DFT results

Formula, Symmetry, System, Theory, Remark, Result, experiment
Sc₂MgZr₂, "P3̄m1, No. 164", -, DFT-r2SCAN, -, net moment 0.00 μB/atom, -
La₂Ni₂O₅, "C2/c, No. 15", -, r2SCAN+U, -, free path beyond which half of the heat is carried at 300 K by the Boltzmann equation in r2SCAN+U 20.8 nm; share of the heat-carrying phonons' scattering that is by four-phonon collisions at 300 K by the Boltzmann equation in r2SCAN+U 8.2 %, -
Sr₂La₄P₃O₂, "I4/mmm, No. 139", -, r2SCAN+rVV10, -, quadrupole coupling size (La) 65.3 MHz; highest NQR line (La) 13.8 MHz; field gradient Vzz (O) 0.05 ×10²¹ V/m²; field gradient's asymmetry (O) 0.00; quadrupole coupling size (O) 0.034 MHz; highest NQR line (O) 0.010 MHz, -
C₂₂H₃₄CoN₂O₂₀Zn, "P1̄, No. 2", -, DFT-HSE06, -, sizes of the largest moments within atomic spheres (Co) 2.62 μB, -
Rb₃U₃Ge₂O₁₃, "P6̄2c, No. 190", -, r2SCAN+U, -, "electrons per atom (filled shells, Ge 4s) 0.5; band centre from the valence band top (filled shells, Ge 4s) -8.20 eV; electrons per atom (filled shells, Ge 4p) 1.0; band centre from the valence band top (filled shells, Ge 4p) -5.09 eV; electrons per atom (filled shells, O 2p) 4.8; band centre from the valence band top (filled shells, O 2p) -2.95 eV", -
emplectite (CuBiS₂), -, -, DFT-PBEsol, -, lowest optical phonon at the zone centre (negative if imaginary) 25.28 cm⁻¹; mean lattice thermal conductivity at 300 K 2.779 W/(m K); mean lattice thermal conductivity at 300 K with a single isotope of each element 2.784 W/(m K), thermal conductivity 0.5 W/(m K) (300 K)
HfZr₃S₈, "R3̄m, No. 166", -, r2SCAN+rVV10, -, energy above hull 8 meV/atom; cohesive energy 5.89 eV/atom; density 4.21 g/cm³; formation energy with spin-orbit coupling -1.790 eV/atom, -
Sc₂PdSn, "P2₁/m, No. 11", -, DFT-r2SCAN, -, absorption of a small sphere in water (400 to 700 nm) 19 μm²/μm³; absorption of a small sphere in water (700 to 1350 nm) 4.7 μm²/μm³, -
Ga2SbTe4, P4/nnc, -, r2SCAN+rVV10, -, energy of formation -0.30 eV/atom, -
MnRh₄In₃, "P4/mmm, No. 123", -, r2SCAN with spin–orbit coupling, -, magnetic anisotropy constant -0.21 MJ/m³; magnetic anisotropy energy -0.17 meV per magnetic atom; spin magnetisation 0.43 T, -
RbZnRuBr₆, "P312, No. 149", -, r2SCAN+rVV10, -, magnetisation 0.041 T, -
L10 AgAu, -, -, DFT-r2SCAN, -, shear modulus 29.0 GPa; Young's modulus 81.0 GPa; Poisson ratio 0.39; density 14.6 g/cm³; hydrostatic bulk modulus 128 GPa; universal anisotropy index 0.89, -
Y₂Rh, "C2/m, No. 12", -, DFT-r2SCAN, -, mean Bader basin volume (Y) 21.6 Å³; mean Bader basin volume (Rh) 33.5 Å³, -
HgBeTe₂(010) surface, "Pna2₁, No. 33", -, r2SCAN+rVV10, -, surface ionization energy 5.32 eV, -
Ta₂AsP, "Imm2, No. 44", "Imm2 ordering, 33% unlike pairs", DFT (LDA), doubtful: it includes the strain energy of another functional's geometry, energy relative to the Imm2 order with 17% unlike pairs -1.198 meV/atom, -
1L molybdenum ditelluride contacted by cobalt (101̄0), -, -, r2SCAN+rVV10 with HSE06 band edges, "this method failed a lab check: a barrier's change between two contacts, against spectra", electron barrier 0.587 eV; hole barrier 0.789 eV, -
Sn₃NO₄F₃, "R3, No. 146", under 5 GPa, DFT-r2SCAN, -, lowest optical phonon at the zone centre (negative if imaginary) 41.71 cm⁻¹, -
Y3TaO7, C2221, at 300 K, DFT-r2SCAN, -, cubic forces at classical thermal displacements percent of harmonic 14; four phonon percent of heat carrying phonons scattering 18; tunnelling percent of conductivity 26, -
FeSeO4, Pmn21, "(100) surface, 11.9 Å film", PET-OMat-S (machine-learned potential), not the ground state, surface energy 0.31 J/m2, -
FeCo₁₄Ga, "Cmmm, No. 65", -, DFT-r2SCAN, -, volume 11.2 Å³/atom, -
Ca2MnRhO6, P21/m, -, r2SCAN+U, -, vibrational free energy (50 K) 63 meV/atom; vibrational free energy (100 K) 62 meV/atom; vibrational free energy (200 K) 55 meV/atom; vibrational free energy (298 K) 40 meV/atom; vibrational free energy (600 K) -43 meV/atom; vibrational free energy (1000 K) -210 meV/atom, -
Li₄Y₃NpSe₈, "R3̄m, No. 166", -, DFT-r2SCAN, -, net moment 0.00 μB/atom, -
Th₄SnO₆, "I4/mmm, No. 139", -, DFT-r2SCAN, -, net moment 0.00 μB/atom, -
La₅Co₂Te, "I4/mcm, No. 140", -, DFT-r2SCAN, -, magnetisation 0.011 T; spin polarisation at Fermi level -10 %, -
Pm-3m FeCo(110) on Fd-3m MgAl2O4(110), -, -, r2SCAN+rVV10, this method failed a lab check: work of separation, work of separation 1.44 J/m², -
MgTa₄Pt₅, "P4/mmm, No. 123", -, DFT-r2SCAN, -, interband ε2 (3 eV) 12; interband ε2 (5 eV) 10, -
C₁₄H₁₄ClN₃O, "P1̄, No. 2", -, r2SCAN+rVV10, -, field gradient Vzz (O) -12.5 ×10²¹ V/m²; field gradient's asymmetry (O) 0.77; quadrupole coupling size (O) 7.76 MHz; highest NQR line (O) 2.13 MHz; field gradient Vzz (Cl) 34.8 ×10²¹ V/m²; field gradient's asymmetry (Cl) 0.09, -
omega-Ti, -, -, DFT-r2SCAN, -, energy of formation 0.00 eV/atom, -
Zr2CoSi, Amm2, -, DFT-r2SCAN, -, field gradient Vzz (Co) 4.63 ×10²¹ V/m²; field gradient's asymmetry (Co) 0.38; quadrupole coupling size (Co) 47.0 MHz; highest NQR line (Co) 9.92 MHz; field gradient Vzz (Si) 0.43 ×10²¹ V/m²; field gradient's asymmetry (Si) 0.56, -
HgCd3Cl8, R-3m, "Hg on Cd's site, in equilibrium with the phases into which the crystal would decompose", r2SCAN+rVV10 with HSE06 band edges, further charges may be stable, formation energy with Fermi level at valence band top (charge 0) 0.09 eV, -
ScRh₆As₄, "P6̄m2, No. 187", -, DFT-r2SCAN, -, energy of formation -0.70 eV/atom, -
RbAgCoBr4, P21/m, -, r2SCAN+U+rVV10, -, volume 29.9 Å³/atom, -